DFT results

Compound	Space group	System	experimental value	Method	Remark	Result
Ca2ZrO4	Pbam, No. 55	substitutional P on the O site (P_O) (5-fold site), 1 out of 16	-	hybrid DFT (HSE06)	-	calculated maximum bandgap in the neighbourhood of the Fermi energy 1.771 eV; calculated HOMO-LUMO energy gap ΔE_HL 1.469 eV; net spin magnetic moment per cell 1 μB; max. atomic spin moment m_s 0.518 μB
alpha-niobium(IV) oxide	-	neutral interstitial H (H_i), 48 atoms/cell	undoped NbO2 (I41/a): band gap = 0.88 eV	hybrid DFT (HSE06)	doubtful: the run may have ended in a false, metastable or unconverged electronic or spin state	calculated maximum bandgap in the neighbourhood of the Fermi energy 0.870 eV; calculated HOMO-LUMO energy gap ΔE_HL 0.000 eV
ScZn2BiO6	R3, No. 146	substitutional Au on the Zn site (Au_Zn) (site 2 of 2), 1 out of 8	-	hybrid DFT (HSE06)	doubtful	calculated maximum bandgap in the neighbourhood of the Fermi energy 1.432 eV
Ga3AlAs2Sb2	Cmm2	B substituting for Al, 1 in 4	-	TASK	-	calculated maximum bandgap in the neighbourhood of the Fermi energy 0.849 eV; calculated HOMO-LUMO energy gap ΔE_HL 0.849 eV
AgInGeS4	I-4, No. 82	substitutional Sn on the In site (Sn_In), 1 out of 5	-	WC	-	calculated maximum bandgap in the neighbourhood of the Fermi energy 0.790 eV; calculated HOMO-LUMO energy gap ΔE_HL 0.000 eV
Sr2HgP2	Cmc2_1, No. 36	substitutional Na on the Sr site (Na_Sr) (5-fold site), 12.5% Na doping	-	r²SCAN+rVV10	-	calculated maximum bandgap in the neighbourhood of the Fermi energy 0.767 eV; calculated HOMO-LUMO energy gap ΔE_HL 0.000 eV
ordered GeS0.25Te0.75	Cm, No. 8	neutral S vacancy (V_S) (site 1 of 2), 32 atoms/cell	-	DFT (PBEsol)	-	calculated maximum bandgap in the neighbourhood of the Fermi energy 0.324 eV; calculated HOMO-LUMO energy gap ΔE_HL 0.324 eV
Y3Sc2GaN6	Cm, No. 8	substitutional P on the N site (P_N) (next to 2 Ga, 3 Sc and 1 Y), 1 out of 18	-	hybrid DFT (HSE06)	-	calculated maximum bandgap in the neighbourhood of the Fermi energy 1.563 eV; calculated HOMO-LUMO energy gap ΔE_HL 1.563 eV
SrGd2O4	Fd-3m, No. 227	-	SrGd2O4 (Pnma): ordered moment = 6.8 μB (for Gd, 1.6 K, powder neutron diffraction)	LC-ωPBE	-	calculated maximum bandgap in the neighbourhood of the Fermi energy 10.08 eV; calculated HOMO-LUMO energy gap ΔE_HL 10.08 eV; max. atomic spin moment m_s 6.907 μB
KSrBrI2	Cmcm, No. 63	neutral I vacancy (V_I), 30 atoms/cell	-	hybrid DFT (HSE06)	-	calculated maximum bandgap in the neighbourhood of the Fermi energy 3.215 eV; calculated HOMO-LUMO energy gap ΔE_HL 0.840 eV; net spin magnetic moment per cell 1 μB; max. atomic spin moment m_s 0.041 μB
PbSn4Se5	C2/m	neutral Se vacancy (next to 1 Pb and 5 Sn), 30-atom cell	-	hybrid DFT (HSE06)	-	calculated maximum bandgap in the neighbourhood of the Fermi energy 0.406 eV; calculated HOMO-LUMO energy gap ΔE_HL 0.406 eV
Tl2PtCl5Br	I4mm, No. 107	neutral Br vacancy (V_Br), 36 atoms/cell	-	DD-r²SCANH	-	calculated maximum bandgap in the neighbourhood of the Fermi energy 3.279 eV; calculated HOMO-LUMO energy gap ΔE_HL 3.279 eV; net spin magnetic moment per cell 1 μB; max. atomic spin moment m_s 0.567 μB
Ga7CuTe9	P1	far pair	-	hybrid DFT (HSE06)	-	calculated maximum bandgap in the neighbourhood of the Fermi energy 1.187 eV; calculated HOMO-LUMO energy gap ΔE_HL 1.187 eV
K2MgCl2I2	I4/mmm, No. 139	neutral Mg vacancy (V_Mg), 35 atoms/cell	-	HISS	-	calculated maximum bandgap in the neighbourhood of the Fermi energy 4.936 eV; calculated HOMO-LUMO energy gap ΔE_HL 0.362 eV; net spin magnetic moment per cell 2 μB; max. atomic spin moment m_s 0.744 μB
In3GaAl2P6	Pm, No. 6	neutral Ga-on-Al antisite (Ga_Al) (site 1 of 2), 24 atoms/cell	-	TASK	-	calculated maximum bandgap in the neighbourhood of the Fermi energy 2.404 eV; calculated HOMO-LUMO energy gap ΔE_HL 2.404 eV
ZnSnGe2O7	C2, No. 5	neutral O vacancy (V_O) (site 1 of 4), 33 atoms/cell	-	DFT (r2SCAN)	-	calculated maximum bandgap in the neighbourhood of the Fermi energy 2.638 eV; calculated HOMO-LUMO energy gap ΔE_HL 2.638 eV
zinc orthosilicate (Zn2SiO4)	I-42d, No. 122	-	Zn2SiO4 (willemite, R-3): band gap = 5.4 eV	DFT (PBEsol)	-	calculated maximum bandgap in the neighbourhood of the Fermi energy 2.718 eV; calculated HOMO-LUMO energy gap ΔE_HL 2.718 eV
alpha-cristobalite BeF2	P41212	Cl substituting for F, 1 in 16	-	HISS	-	calculated maximum bandgap in the neighbourhood of the Fermi energy 8.822 eV; calculated HOMO-LUMO energy gap ΔE_HL 8.822 eV
SrPb2O2Cl2	C2/m	neutral Pb-on-Sr antisite, 28-atom cell	-	hybrid DFT (HSE06)	-	calculated maximum bandgap in the neighbourhood of the Fermi energy 3.143 eV; calculated HOMO-LUMO energy gap ΔE_HL 3.143 eV
Ti3Pt2NiSi3	P3m1, No. 156	-	-	DFT (LDA)	-	calculated maximum bandgap in the neighbourhood of the Fermi energy 0.906 eV; calculated HOMO-LUMO energy gap ΔE_HL 0.906 eV
copper(II) metasilicate (CuSiO3)	Pmma, No. 51	-	CuSiO3 (dehydrated dioptase, R-3): band gap = 3.52 eV (powder, 300 K, UV-VIS reflectance)	M06-2X	not the ground state; doubtful	calculated maximum bandgap in the neighbourhood of the Fermi energy 8.149 eV
Ga4NAs2Sb	I-42m, No. 121	substitutional C on the N site (C_N), 1 out of 4	-	DFT (PBEsol)	-	calculated maximum bandgap in the neighbourhood of the Fermi energy 0.301 eV; calculated HOMO-LUMO energy gap ΔE_HL 0.000 eV
AgHg2InS4	I-42m, No. 121	substitutional Bi on the Hg site (Bi_Hg), 1 out of 8	-	r²SCAN+D3(BJ)	-	calculated maximum bandgap in the neighbourhood of the Fermi energy 0.633 eV; calculated HOMO-LUMO energy gap ΔE_HL 0.000 eV
stannic sulfide (SnS2)	Fd-3m, No. 227	substitutional Si on the Sn site (Si_Sn), 12.5% Si doping	SnS2 (P-3m1): band gap = 2.2 eV (n-type)	mBJ	-	calculated maximum bandgap in the neighbourhood of the Fermi energy 1.894 eV; calculated HOMO-LUMO energy gap ΔE_HL 1.894 eV
AsOF	P2_1/c, No. 14	substitutional P on the As site (P_As), 1 out of 8	-	GW (G0W0 from r²SCAN)	-	calculated maximum bandgap in the neighbourhood of the Fermi energy 6.484 eV; calculated HOMO-LUMO energy gap ΔE_HL 6.484 eV
ordered Ag3Ta0.5Nb0.5S4	P-4m2, No. 115	neutral S vacancy (V_S) (next to 3 Ag and 1 Nb), 32 atoms/cell	-	DFT (PBEsol)	-	calculated maximum bandgap in the neighbourhood of the Fermi energy 1.573 eV; calculated HOMO-LUMO energy gap ΔE_HL 1.573 eV